Crystal, Symmetry, System, Theory, Remark, Result, lab value
BaAg3, R-3m, -, r²SCAN, -, energy above hull (E_hull) 28 meV/atom; cohesive energy of the solid 2.86 eV/atom; DOS at the Fermi level 0.35 per eV per atom; bare electronic specific heat coefficient γ 3.24 mJ/(mol K²); crystallographic density Dx 6.99 g/cm3, -
Tm5Ir3, P6_3/mcm, -, r²SCAN, 4f levels left out, energy above hull (E_hull) 45 meV/atom; DOS at the Fermi level 0.48 per eV per atom; bare electronic specific heat coefficient γ 9.04 mJ/(mol K²); crystallographic density Dx 13.43 g/cm3; ΔHf (incl. SOC) -0.944 eV/atom, -
Cu8GaGe2, Immm, -, r²SCAN, -, energy above hull (E_hull) 57 meV/atom; cohesive energy of the solid 3.78 eV/atom; DOS at the Fermi level 0.27 per eV per atom; bare electronic specific heat coefficient γ 6.9 mJ/(mol K²); crystallographic density Dx 8.49 g/cm3, -
ScAl2Si2, P-3m1, -, PET-OMAD-S (machine-learned potential), -, minimum optical phonon frequency ω_min at the Γ point (imaginary modes negative) 159.2 cm⁻¹; direction-averaged CLTE at room temperature 11.19 ×10⁻⁶ K⁻¹; macroscopic Grüneisen parameter at room temperature 1.409; molar heat capacity at constant pressure and 300 K 110.30 J/(mol K); entropy (298.15 K) 122.70 J/(mol K), -
Mg2Co3Si, R-3m, -, r²SCAN, -, energy above hull (E_hull) 0.0 meV/atom; cohesive energy of the solid 3.91 eV/atom; DOS at the Fermi level 0.56 per eV per atom; bare electronic specific heat coefficient γ 7.86 mJ/(mol K²); crystallographic density Dx 5.30 g/cm3, -
Mo2C, P-3m1, on the lattice of Ta2C, PBEsol+DMFT, -, electronic specific heat coefficient Cel/T 4.659 mJ/(mol K²), "unstrained Mo2C (alpha-Mo2C, orthorhombic, Pbcn): Sommerfeld coefficient = 6.81 mJ/(mol K²) (polycrystal, nominal composition Mo0.65C0.35, calorimetry)"
YTaSi, P4/nmm, -, r²SCAN, -, energy above hull (E_hull) 0.0 meV/atom; cohesive energy of the solid 6.26 eV/atom; DOS at the Fermi level 0.33 per eV per atom; bare electronic specific heat coefficient γ 2.31 mJ/(mol K²); crystallographic density Dx 7.96 g/cm3; ΔHf (incl. SOC) -0.680 eV/atom, -
CsC4O2N2H3S, C2/m, -, r²SCAN, -, Cv (T = 50 K) 52 J/(mol K); Cv (T = 100 K) 83 J/(mol K); Cv (T = 200 K) 121 J/(mol K); Cv (T = 298 K) 155 J/(mol K); Cv (T = 600 K) 228 J/(mol K); Cv (T = 1000 K) 272 J/(mol K), -
MoOBr2 (molybdenum(IV) oxybromide), C2/m, -, PBEsol+DMFT, -, electronic specific heat coefficient Cel/T 5.348 mJ/(mol K²), -
SrInAlO4, Pnma, -, "PET-MAD, harmonic, on a structure that the potential relaxed and DFT didn't", -, "upper-to-lower edge frequency ratio of the lowest phonon band gap (machine-learning potential, 1 if no gap) 1.02; zero-point energy from a machine-learned potential 67.4 meV/atom; vibrational contribution to the entropy at T = 298 K (ML potential) 137.9 J/(mol K)", -
Mg6Ga2N, Fm-3m, -, r²SCAN, -, energy above hull (E_hull) 56 meV/atom; cohesive energy of the solid 2.61 eV/atom; DOS at the Fermi level 0.39 per eV per atom; bare electronic specific heat coefficient γ 8.28 mJ/(mol K²); crystallographic density Dx 3.15 g/cm3, -
CuAl in which iron replaces 2 of 10 copper atoms, -, -, r²SCAN, -, relative formation volume -0.492 %; enthalpy of formation -0.216 eV/atom; energy relative to the lowest-energy decomposition products 0.0078 eV/atom, -
TlCuF4, I4/mcm, -, r²SCAN, -, energy above hull (E_hull) 73 meV/atom; cohesive energy of the solid 3.44 eV/atom; DOS at the Fermi level 0.21 per eV per atom; bare electronic specific heat coefficient γ 2.94 mJ/(mol K²); crystallographic density Dx 6.93 g/cm3; ΔHf (incl. SOC) -1.827 eV/atom, -
orthorhombic ruthenium diboride (RuB2), -, -, PBEsol+DMFT, -, electronic specific heat coefficient Cel/T 1.482 mJ/(mol K²), "Sommerfeld coefficient = 1.65 mJ/(mol K²) (from 0.085 to 3 K, from the heat capacity, on a polycrystal)"
Co4Zn (110), I4/m, 7.8 Å film, PBEsol+DMFT, -, electronic specific heat coefficient Cel/T 145.40 mJ/(mol K²), -
Ba4TeSeI2, P2/m, -, r2SCAN+rVV10, -, phonon contribution to the entropy (T = 50 K) 83.2 J/(mol K); phonon contribution to the entropy (T = 100 K) 188.8 J/(mol K); phonon contribution to the entropy (T = 200 K) 317.6 J/(mol K); phonon contribution to the entropy (T = 298 K) 395.2 J/(mol K); phonon contribution to the entropy (T = 600 K) 533.6 J/(mol K); phonon contribution to the entropy (T = 1000 K) 635.2 J/(mol K), -
La21Fe8C12Bi7, Fm-3m, -, r²SCAN, -, energy above hull (E_hull) 0.0 meV/atom; cohesive energy of the solid 5.35 eV/atom; DOS at the Fermi level 0.47 per eV per atom; bare electronic specific heat coefficient γ 53.3 mJ/(mol K²); crystallographic density Dx 7.16 g/cm3; ΔHf (incl. SOC) -0.606 eV/atom, -
HfSnO4, Cmmm, -, r²SCAN, -, Cv (T = 50 K) 15.6 J/(mol K); Cv (T = 100 K) 45.0 J/(mol K); Cv (T = 200 K) 88.8 J/(mol K); Cv (T = 298 K) 112.8 J/(mol K); Cv (T = 600 K) 138.0 J/(mol K); Cv (T = 1000 K) 145.2 J/(mol K), -
SrMnP, P4/nmm, at 1.5 GPa, PBEsol+DMFT, -, electronic specific heat coefficient Cel/T 30.03 mJ/(mol K²), -
LaNb2Al4, I4/mmm, -, "r2SCAN, harmonic, at constant volume", -, r2SCAN harmonic phonon heat capacity at 298 K 159.6 J/(mol K), -
Pd2NiAl, Fm-3m, -, r²SCAN, -, energy above hull (E_hull) 91 meV/atom; cohesive energy of the solid 4.64 eV/atom; DOS at the Fermi level 0.58 per eV per atom; bare electronic specific heat coefficient γ 5.44 mJ/(mol K²); crystallographic density Dx 9.29 g/cm3, -
ZnGa2SiO6, P2/m, -, "PET-MAD, harmonic, on a structure that the potential relaxed and DFT didn't", -, "upper-to-lower edge frequency ratio of the lowest phonon band gap (machine-learning potential, 1 if no gap) 1.06; zero-point energy from a machine-learned potential 78.8 meV/atom; vibrational contribution to the entropy at T = 298 K (ML potential) 160 J/(mol K)", -
CeRePO, P4/nmm, -, r²SCAN, -, energy above hull (E_hull) 26 meV/atom; cohesive energy of the solid 6.39 eV/atom; DOS at the Fermi level 0.84 per eV per atom; bare electronic specific heat coefficient γ 7.92 mJ/(mol K²); crystallographic density Dx 9.41 g/cm3; ΔHf (incl. SOC) -1.947 eV/atom, -
Ti2MoTl, P4/mmm, -, "r2SCAN, harmonic, at constant volume", -, r2SCAN harmonic phonon heat capacity at 298 K 93.6 J/(mol K), -